Simulation summary

Crystal & Symmetry & System & Theory & Remark & Result & measured \\
\hline
InAlN2 & I-42d & - & r²SCAN & - & c$_{V}$(298 K) 0.405 kJ/(kg K) & - \\
tetragonal Ba3 Be1 N2 O1 & P4/mmm & - & BLYP & - & enthalpy of formation -1.37 eV atom⁻¹ & - \\
monoclinic ordered Zn$_{0.5}$Cd$_{0.25}$Hg$_{0.25}$S$_{0.75}$Se$_{0.25}$ & Pm & ε$_{biax}$ = -2.4% in the (001) plane & r²SCAN & - & V/N 22.7 A^3/atom & - \\
trigonal ordered Cd$_{0.625}$Hg$_{0.125}$Zn$_{0.25}$Se & P3m1 & - & MS0 & doubtful: it includes the strain energy of another functional's geometry & enthalpy of formation -0.56 eV atom⁻¹ & - \\
Pnma Co2Si(100) on F-43m BN(110), fit 2 & - & - & r²SCAN+rVV10 & - & shortest distance across the interface 1.92 Å; dipole-induced potential shift at the interface -1.21 eV & - \\
alpha-Al$_{4}$SiC$_{4}$ & - & at 300 kelvin & r²SCAN & - & median phonon MFP for thermal transport 48 nm; median speed of heat-carrying phonons 5.5 km s⁻¹; thermal-conductivity-weighted median phonon lifetime 9.8 ps & - \\
trigonal ordered Ta$_{0.5}$Nb$_{0.5}$N & P3m1 & - & GGA-PBEsol & - & V/N 12.8 A^3/atom & - \\
rhombohedral potassium scandium oxide KScO$_{2}$ & R$\bar{3}$m & $\mathrm{V_{O}}$ center & HSE & further charges may be stable & (+/2+) charge transition level above the VBM 2.83 eV; (+/2+) charge transition level below the CBM 2.54 eV; (0/+) charge transition level above the VBM 4.18 eV; (0/+) charge transition level below the CBM 1.18 eV & - \\
rhombohedral La2 N1 Se1 & R$\bar{3}$m & - & r²SCAN & - & ħω_p 3.49 eV; rms band velocity at the Fermi level 4.85 ×10⁵ m/s; interconnect figure of merit ρλ 20.4 ×10⁻¹⁶ Ω m²; lowest plasma frequency ω$_{p}$ 2.67 eV; largest principal plasma frequency 3.84 eV; ρ × λ (best axis) 17.2 ×10⁻¹⁶ Ω m² & - \\
Ge$_{0.976}$Hf$_{0.024}$O$_{2}$ & P4$_{2}$/mnm & random substitutional alloy & r²SCAN & - & energy of mixing 8.9 meV/atom; Ω (regular solution model) 1.145 eV per shared site; density 6.32 g cm⁻³; volume in excess of the Vegard's law prediction 0.1 % & - \\
Bi5MnFe4O15 & P1 & - & r²SCAN+U & - & avg. Bader charge (Bi) 1.95 e; avg. Bader charge (Mn) 1.83 e; avg. Bader charge (Fe) 1.89 e; avg. Bader charge (O) -1.28 e & - \\
orthorhombic intermetallic ZrNbAl$_{2}$ & Pnma & - & r²SCAN & - & bulk modulus B 122 GPa & - \\
rhombohedral intermetallic Co$_{3}$Ni$_{2}$AgIn$_{2}$ & R3m & - & DFT-LDA & - & average DOS within approximately ±0.2 eV of the Fermi level 1.683 states/eV per atom; spin polarisation in the vicinity of the Fermi level -71.64 %; maximum atom-resolved spin moment 1.362 Bohr magnetons & - \\
MgPt2Au & I4/mmm & - & r²SCAN & - & ħω_p 5.86 eV; rms band velocity at the Fermi level 7.36 ×10⁵ m/s; interconnect figure of merit ρλ 11.0 ×10⁻¹⁶ Ω m²; lowest plasma frequency ω$_{p}$ 5.85 eV; largest principal plasma frequency 5.87 eV; ρ × λ (best axis) 10.9 ×10⁻¹⁶ Ω m² & - \\
monoclinic O5 Si1 W1 & C2/c & - & r²SCAN & - & band gap E$_{g}$ neglecting spin-orbit coupling (r2SCAN) 2.89 eV & - \\
rhombohedral intermetallic YFe$_{3}$ & R$\bar{3}$m & - & r²SCAN+rVV10 & - & net spin moment 1.61 μB/atom & saturation moment per atom = 1.31 μB \\